* Ta2Ni9Zn (P4/mmm): r2SCAN calculated fundamental gap including spin–orbit effects 0.00 eV
* FrCaP (francium calcium phosphide) (P4/nmm): r²SCAN+rVV10 electric field gradient Vzz at P 1.33 ×10²¹ V/m², η of the EFG at P 0.00
* PuHICl (R3m): r²SCAN+rVV10 shifted to the HSE06 gap photon energy at which the direct absorption coefficient reaches 1 μm⁻¹ 3.02 eV, calculated E_onset − Eg 0.04 eV, photon energy at which the direct absorption coefficient reaches 10 μm⁻¹ 3.10 eV, direct optical absorption coefficient α at λ = 589 nm 0.00 per μm, ideal solar conversion efficiency of a 0.5 micron thick PV cell without phonon-assisted absorption 3.6 %
* CrVO4-type TiPO4 (Cmcm): r²SCAN+U largest spin magnetic moment in an atom-centered sphere 0.70 μ_B, mean spin splitting ⟨ΔEs⟩ of the filled bands (topmost 1 eV) 0.001 eV, average spin splitting in the lowest 1 eV of unoccupied states 0.006 eV, ΔE (lowest non-altermagnetic order minus lowest altermagnetic order) -0.5 meV per magnetic atom
* CePaTi2O8 (cerium protactinium titanium oxide) (I-4): HSE06 calculated smallest valence-to-conduction band separation at the same k-point 1.73 eV
* Dy-Pd-Zn compound DyPdZn (P-62m): r2SCAN average Bader charge of Dy 1.56 e, average Bader charge of Pd -1.37 e, average Bader charge of Zn -0.19 e
* NbSeS (P-3m1): r²SCAN+rVV10 (remark: metallic, and in good metals electrons carry most of the heat) B/G 1.70, longitudinal wave velocity 4.00 km/s, transverse acoustic velocity 2.30 km/s, Debye-averaged speed of sound 2.55 km/s, TD 275 K, κL,min 0.63 W/mK; vs experimental value: NbSeS (alloy, P63/mmc): Debye temperature 236 K (calorimetric, T^3 term of the normal-state low-temperature heat capacity)
* Mn2P2O7 (P21/c): HSE06 max. atomic spin moment ms 4.624 μ_B
* FeNbTe3 (iron niobium telluride) (P2_1/m): r²SCAN+SOC MCA constant 0.20 MJ/m³, E_MCA 0.16 meV per magnetic atom
* ordered In0.5Al0.5Se (C2/c), (001) facet, 17.2 Å thick film: r2SCAN surface electron affinity (EA) 3.95 eV
* KP4N7 (Pnma): HSE06 calculated smallest valence-to-conduction band separation at the same k-point 5.41 eV, calculated fundamental gap including spin–orbit effects 5.37 eV
* Sr2BiTaO6 (strontium bismuth tantalum oxide) (C2/m): r²SCAN+D3(BJ) one-third of the trace of the high-frequency dielectric tensor 4.997, long-wavelength refractive index n∞ averaged over polarisation directions 2.235
* CuZn5 (P-62m): r2SCAN electric field gradient Vzz at Cu 0.08 ×10²¹ V/m², η of the EFG at Cu 0.00, absolute value of the nuclear quadrupole coupling constant of copper 0.403 MHz, frequency of the uppermost Cu NQR line 0.201 MHz
* amorphous GeO2, Ta on Ge's site, mean over sites, Fermi level at the valence band's top, against bcc Ta and Ge: r2SCAN (remark: the same calculation in HSE06 failed its lab check; a learned potential made the glass) formation energy of the defect with charge +1 -6.03 eV, formation energy of the defect with charge 0 -2.29 eV, formation energy of the defect with charge -1 0.77 eV
* HfSi2 on GaSb(001): r²SCAN with HSE06 band edges (remark: this method failed a lab check: a barrier's change between two contacts on one III–V crystal; this method failed a lab check: a barrier's change between two nitrides or other such compounds on Si or Ge) electron barrier height 0.199 eV, hole barrier height 0.338 eV
* CsBe2H5 (cesium beryllium hydride) (P4_132): r2SCAN CBM effective mass 1.60 m_0